Simulation summary

Compound, Space group, Case, Theory, Remark, Result, observed
Rb2SCl6, Fm-3m, +0.5% uniaxial strain along [111], PBEsol, -, lowest optical phonon at the zone centre (negative if imaginary) 52.80 cm⁻¹; mean electronic relative permittivity 3.724; long-wavelength refractive index (mean over directions) 1.930; birefringence (extraordinary less ordinary index) -0.006, -
EuGe2-type BaSi2, -, -, PBEsol with the coupling to phonons, -, Sommerfeld coefficient γ 3.39 mJ/(mol K²), -
Zr6Zn23Si (zirconium zinc silicide), "Fm-3m, #225", -, r2SCAN, -, formation energy -0.3 eV per atom, -
C4H5O4NS, P-1, -, r2SCAN+rVV10, -, bulk modulus 14 GPa, -
celestine (SrSO4), -, "(210) surface, O-terminated, with O and SrSO2 beneath, from the bulk band edges", HSE06, -, surface electron affinity 0.9 eV, -
La2GaSn8, P4/mmm, -, r2SCAN, -, volume 28 Å³ per atom, -
C7H7IN2O, "C2/c, #15", -, r2SCAN+rVV10, -, energy above hull 297 meV/atom; cohesive energy 4.77 eV/atom; density 2.24 g/cm³; formation energy with spin-orbit coupling -0.092 eV/atom, -
Zr-Au-In compound Zr2AuIn2, "Pmm2, #25", -, r2SCAN, -, volume 22 Å³ per atom, -
Mg3SnS4, P4/mmm, -, r2SCAN-L, -, volume 19 Å³ per atom, -
LuxTb1−xVO4 (x = 0.5), "I41/amd, #141", configurationally random alloy, HSE06, 4f levels left out, "gaps to the conduction edge at other points (near k = (0, 0, 0.2)) 4.64 eV", -
Co2FeAl, Fm-3m, -2.4% uniaxial strain along [001], MVS, -, density of states within about 0.2 eV of the Fermi level 0.496 states/eV per atom; mean Fermi velocity 4.393 10⁵ m/s; spin polarisation near the Fermi level -32.88 %; largest spin moment on one atom 2.977 μB, "CoFe0.5Al0.5 (Pm-3m): ordered moment 2.68 μB (film, 10 nm, for Fe, 300 K, XMCD sum rules)"
CaAu2F8 (calcium gold fluoride), "I422, #97", at 600 kelvin, r2SCAN, -, cubic forces at classical thermal displacements percent of harmonic 24; four phonon percent of heat carrying phonons scattering 21; tunnelling percent of conductivity 26, -
antimonselite (Sb2Se3), -, "As atom occupying a Se lattice site, direct coordinates 0.37 0.25 0.55, Wyckoff symbol 4c", HSE06, -, transition level above valence band (+1/-1) 0.68 eV; transition level below conduction band (+1/-1) 0.76 eV, -
BiP5 (bismuth phosphide), "P21/m, #11", -, r2SCAN, -, elastic constant (C11) 66.4 GPa; elastic constant (C12) 34.1 GPa; elastic constant (C13) 22.4 GPa; elastic constant (C22) 158 GPa; elastic constant (C23) 21.2 GPa; elastic constant (C33) 71.4 GPa, -
Sr4Ta2O9, P63/m, "(10-10) surface, ending in 2 Sr (out of Sr2Ta2) over 2 O, O, O, 2 Ta (out of Sr2Ta2) and 2 O, from the bulk band edges", r2SCAN, -, surface electron affinity -0.6 eV, -
CaAl2Te4 (calcium aluminum telluride), "I422, #97", -, PET-OMAD-S (machine-learned potential), -, lowest optical phonon at the zone centre (negative if imaginary) 46.99 cm⁻¹, -
La-Pd-Bi compound LaPdBi2, "P4/nmm, #129", -, HSE06, -, formation energy -0.9 eV per atom, -
β-NaFeO2-type LiInS2, -, -, r2SCAN, -, largest Pockels coefficient 1.78 pm/V; largest n3r 17.9 pm/V; largest n3r over the permittivity along the field 2.27 pm/V, -
La-Ga-Al compound LaGaAl, "C2/m, #12", -, r2SCAN, -, mean interband ε2 from 800 to 2500 nm 38, -
Ti-Pd-Sn compound TiPd9Sn2, "P4/mmm, #123", -, r2SCAN, -, interband ε2 (0.5 eV) 37; interband ε2 (0.75 eV) 50; interband ε2 (1 eV) 44; interband ε2 (1.25 eV) 52; interband ε2 (1.5 eV) 50; interband ε2 (2 eV) 38, -
Au3AlO4, Cmmm, -, r2SCAN, -, volume 13 Å³ per atom, -
triclinic IrTe2, P-1, "(001) surface, 8.5 Å film", HISS, -, calculated band gap 0.0 eV, "bulk IrTe2 (C2/m): band gap 0 eV (a metal, no gap)"
LiMn3S6 (lithium manganese sulfide), "C2/m, #12", -, HSE06, -, calculated band gap 0.6 eV, -
Gd(NO3)(OH)2, "P21, #4", -, r2SCAN+rVV10 and HSE06, -, static dielectric constant 8, -
Y2C electride, -, -, HSE06, -, density of states within about 0.2 eV of the Fermi level 0.463 states/eV per atom; mean Fermi velocity 3.973 10⁵ m/s, -
CsAsBrF3, P-1, -, HSE06, -, calculated band gap 5.3 eV, -
CrS2, R3m, "sheet, 2 layers", PET-MAD-S 1.6+D3(BJ) (machine-learned potential), -, cleavage energy 0.4 J/m², -
TlAg(CO3)2, "R-3, #148", -, r2SCAN, -, bulk modulus 76 GPa, -
Sc-Mg-Ir-In compound Sc2MgIr4In, "P4/mmm, #123", -, r2SCAN, -, colour CIELAB (L*) 79; colour CIELAB (a*) 8; colour CIELAB (b*) 11; colour CIELAB (C*) 14, -
La3AlC3 (lanthanum aluminum carbide), "Pmma, #51", -, r2SCAN+rVV10, -, mean Bader basin volume (La) 24.2 Å³; mean Bader basin volume (Al) 27.6 Å³; mean Bader basin volume (C) 17.3 Å³, -
Li4InAsO6, "C2, #5", "Si atom occupying an As lattice site, at the allowed chemical potentials that minimize its formation energy", r2SCAN with HSE06 band edges, further charges may be stable, formation energy with Fermi level in mid gap 0.37 eV, -
K4La3PuS8 (potassium lanthanum plutonium sulfide), "R-3m, #166", -, r2SCAN+rVV10, -, distance to the next valence band of its spin 0.10 eV; distance to the valence top of the other spin 1.52 eV, -